First-principles data

| Formula | Space group | System | Method | Remark | Result | lab value |
|---|---|---|---|---|---|---|
| Ba7Sn3N2 | Cmmm | - | r2SCAN | - | energy above hull (E_hull) 26 meV per atom; E_coh per atom 3.54 eV/atom; Fermi-level density of states 0.11 per eV per atom; band-structure Sommerfeld coefficient γ_band 3.1 mJ/(mol K²); density 5.47 g/cm^3; ΔH_f (incl. SOC) -0.739 eV/atom | - |
| Ni3Sn2Sb | Cmcm | (100) surface, 5.9 Å film | PBEsol+DMFT | - | Sommerfeld coefficient γ 8.262 mJ/(mol K²) | - |
| monoclinic Ca₂PdAs₂ | No. 12 | - | r2SCAN | - | energy above hull (E_hull) 53 meV per atom; E_coh per atom 3.90 eV/atom; Fermi-level density of states 0.21 per eV per atom; band-structure Sommerfeld coefficient γ_band 2.50 mJ/(mol K²); density 5.00 g/cm^3 | - |
| C16 Zr2Ni | I4/mcm | - | PBEsol+DMFT | - | Sommerfeld coefficient γ 7.812 mJ/(mol K²) | Sommerfeld coefficient 14.55 mJ/(mol K²) (CuAl2 type) |
| cubic HfRhPdCu | No. 216 | - | r2SCAN | - | energy above hull (E_hull) 91 meV per atom; E_coh per atom 5.56 eV/atom; Fermi-level density of states 0.50 per eV per atom; band-structure Sommerfeld coefficient γ_band 4.68 mJ/(mol K²); density 12.4 g/cm^3; ΔH_f (incl. SOC) -0.617 eV/atom | - |
| Y3NiGa3Ge2 | P-62m | - | r2SCAN | - | energy above hull (E_hull) 26 meV per atom; E_coh per atom 4.48 eV/atom; Fermi-level density of states 0.44 per eV per atom; band-structure Sommerfeld coefficient γ_band 9.36 mJ/(mol K²); density 6.53 g/cm^3 | - |
| orthorhombic SrPdIn | No. 57 | - | r2SCAN | - | energy above hull (E_hull) 41 meV per atom; E_coh per atom 3.44 eV/atom; Fermi-level density of states 0.44 per eV per atom; band-structure Sommerfeld coefficient γ_band 3.09 mJ/(mol K²); density 6.67 g/cm^3 | - |
| monoclinic Eu₂FeSbO₆ | No. 12 | - | r²SCAN+U | - | energy above hull (E_hull) 24 meV per atom; Fermi-level density of states 0.97 per eV per atom; band-structure Sommerfeld coefficient γ_band 22.8 mJ/(mol K²); density 7.59 g/cm^3; ΔH_f (incl. SOC) -2.507 eV/atom | - |
| 1T-niobium diselenide (NbSe2) | No. 164 | +4.5% shear deformation between [0001] and [112̄0] | PBEsol+DMFT | - | Sommerfeld coefficient γ 4.707 mJ/(mol K²) | NbSe2 (P63/mmc): Sommerfeld coefficient 19.08 mJ/(mol K²) (from 0.6 to 10 K, by relaxation calorimetry, on a single crystal) |
| Co2Ru2Ni3 | R3m | - | PBEsol+DMFT | - | Sommerfeld coefficient γ 86.10 mJ/(mol K²) | - |
| monoclinic ordered LaTe₀.₂₅Se₀.₂₅S₀.₅ | No. 10 | - | r²SCAN+rVV10 | - | energy above hull (E_hull) 14 meV per atom; E_coh per atom 5.78 eV/atom; Fermi-level density of states 0.37 per eV per atom; band-structure Sommerfeld coefficient γ_band 1.76 mJ/(mol K²); density 6.12 g/cm^3; ΔH_f (incl. SOC) -2.246 eV/atom | - |
| TaCoNiGa | F-43m | - | r2SCAN | - | energy above hull (E_hull) 69 meV per atom; E_coh per atom 5.36 eV/atom; Fermi-level density of states 0.44 per eV per atom; band-structure Sommerfeld coefficient γ_band 4.16 mJ/(mol K²); density 11.72 g/cm^3; ΔH_f (incl. SOC) -0.318 eV/atom | - |
| orthorhombic SrZn₄Ga₂ | No. 65 | - | r2SCAN | - | energy above hull (E_hull) 68 meV per atom; E_coh per atom 2.18 eV/atom; Fermi-level density of states 0.27 per eV per atom; band-structure Sommerfeld coefficient γ_band 4.55 mJ/(mol K²); density 6.31 g/cm^3 | - |
| melt-quenched amorphous Ag–Sb–Te–Se (15 at.% Ag, 21 at.% Sb, 56 at.% Te and 8 at.% Se) | - | - | r²SCAN+rVV10 | a learned potential made the glass | vibrational entropy at 300 K 6.07 k_B per atom; vibrational zero-point energy 16.8 meV per atom | - |
| TmZr2 | P6/mmm | - | r²SCAN, quasi-harmonic to first order, at constant pressure, with the electrons' part, if any | - | C_p(300 K) from r2SCAN 75.6 J/(mol K) | - |
| Ca2CuF6 | Cmce | - | r2SCAN | - | S_vib(50 K) 12.6 J/(mol K); S_vib(100 K) 52.2 J/(mol K); S_vib(200 K) 141.3 J/(mol K); S_vib(298 K) 213.3 J/(mol K); S_vib(600 K) 358.2 J/(mol K); S_vib(1000 K) 469.8 J/(mol K) | - |
| CuAu-ordered copper indium diselenide (CuInSe2) | - | - | r2SCAN | - | isotropically averaged linear thermal expansion coefficient (TEC) at 300 K 8.372 ×10⁻⁶ K⁻¹; mean Gruneisen parameter ⟨γ⟩ (300 K) 0.963; constant-pressure heat capacity at 300 K 96.36 J/(mol K); entropy (298.15 K) 158.76 J/(mol K) | CuInSe2 (I-42d): linear thermal expansion coefficient 6.6 10⁻⁶/K, standard entropy 163 J/(mol K) (298 K, EMF) |
| cubic TiPtSi | No. 216 | - | r2SCAN | - | lowest Γ-point phonon frequency excluding acoustic modes (imaginary reported as negative) 256.8 cm^-1; isotropically averaged linear thermal expansion coefficient (TEC) at 300 K 6.279 ×10⁻⁶ K⁻¹; mean Gruneisen parameter ⟨γ⟩ (300 K) 1.557; constant-pressure heat capacity at 300 K 67.08 J/(mol K); entropy (298.15 K) 77.88 J/(mol K) | - |
| hexagonal Y₃NiGa₂Al₃ | No. 189 | - | r2SCAN | - | energy above hull (E_hull) 0.0 meV per atom; E_coh per atom 4.46 eV/atom; Fermi-level density of states 0.27 per eV per atom; band-structure Sommerfeld coefficient γ_band 5.67 mJ/(mol K²); density 5.18 g/cm^3 | - |
| TaVCu6Zn4 | I4/mmm | at 5 GPa | PBEsol+DMFT | - | Sommerfeld coefficient γ 15.20 mJ/(mol K²) | - |
| Sr2NiRuIn4 | Amm2 | - | r2SCAN | - | energy above hull (E_hull) 129 meV per atom; E_coh per atom 3.35 eV/atom; Fermi-level density of states 0.59 per eV per atom; band-structure Sommerfeld coefficient γ_band 11.20 mJ/(mol K²); density 6.87 g/cm^3 | - |
| tetragonal LaRh₂Si₂ | No. 139 | (100) surface plane, 6.1 Å slab | PBEsol+DMFT | - | Sommerfeld coefficient γ 8.890 mJ/(mol K²) | - |
| Ca5MgZn4 | P4/mmm | - | r2SCAN | - | energy above hull (E_hull) 21 meV per atom; E_coh per atom 2.00 eV/atom; Fermi-level density of states 0.63 per eV per atom; band-structure Sommerfeld coefficient γ_band 15.0 mJ/(mol K²); density 3.14 g/cm^3 | - |
| monoclinic Tl₃InU₂Se₆ | No. 12 | - | r²SCAN+rVV10 | - | energy above hull (E_hull) 36 meV per atom; E_coh per atom 4.16 eV/atom; Fermi-level density of states 0.28 per eV per atom; band-structure Sommerfeld coefficient γ_band 8.0 mJ/(mol K²); density 8.00 g/cm^3; ΔH_f (incl. SOC) -0.951 eV/atom | - |
| NiCu3 | Pmmm | - | r2SCAN | - | energy above hull (E_hull) 29 meV per atom; E_coh per atom 4.06 eV/atom; Fermi-level density of states 0.48 per eV per atom; band-structure Sommerfeld coefficient γ_band 4.52 mJ/(mol K²); density 9.30 g/cm^3 | - |
| orthorhombic Ba₂TiSe₃S | No. 71 | - | r²SCAN+rVV10 | - | energy above hull (E_hull) 25 meV per atom; E_coh per atom 4.94 eV/atom; Fermi-level density of states 0.03 per eV per atom; band-structure Sommerfeld coefficient γ_band 0.56 mJ/(mol K²); density 5.09 g/cm^3 | - |
| La4Al3Si | Pmm2 | - | r2SCAN | - | energy above hull (E_hull) 33 meV per atom; E_coh per atom 4.43 eV/atom; Fermi-level density of states 0.70 per eV per atom; band-structure Sommerfeld coefficient γ_band 13.12 mJ/(mol K²); density 4.79 g/cm^3 | - |
| PdIn | Pm-3m | - | PBEsol | - | isotropically averaged linear thermal expansion coefficient (TEC) at 300 K 16.96 ×10⁻⁶ K⁻¹; mean Gruneisen parameter ⟨γ⟩ (300 K) 2.930; constant-pressure heat capacity at 300 K 51.34 J/(mol K); entropy (298.15 K) 88.94 J/(mol K) | - |
| monoclinic Sc₃Co₂Si₄ | No. 12 | - | r2SCAN | - | energy above hull (E_hull) 24 meV per atom; E_coh per atom 5.23 eV/atom; Fermi-level density of states 0.54 per eV per atom; band-structure Sommerfeld coefficient γ_band 11.43 mJ/(mol K²); density 4.41 g/cm^3 | - |
| a-Fe–Ni–Zr (60 at.% Fe, 21 at.% Ni and 19 at.% Zr) | - | - | r2SCAN | a learned potential made the glass | vibrational entropy at 300 K 3.85 k_B per atom; vibrational zero-point energy 33.3 meV per atom | - |
| melt-quenched amorphous Hf₀.₇₄Y₀.₁₅Ti₀.₁₁Ox | - | - | r²SCAN+rVV10 | a learned potential made the glass | vibrational entropy at 300 K 2.41 k_B per atom; vibrational zero-point energy 67.6 meV per atom | - |
| orthorhombic Sc₂HfCu₄Ge₄ | No. 71 | - | r2SCAN | - | energy above hull (E_hull) 8 meV per atom; E_coh per atom 4.69 eV/atom; Fermi-level density of states 0.25 per eV per atom; band-structure Sommerfeld coefficient γ_band 6.5 mJ/(mol K²); density 7.88 g/cm^3; ΔH_f (incl. SOC) -0.550 eV/atom | - |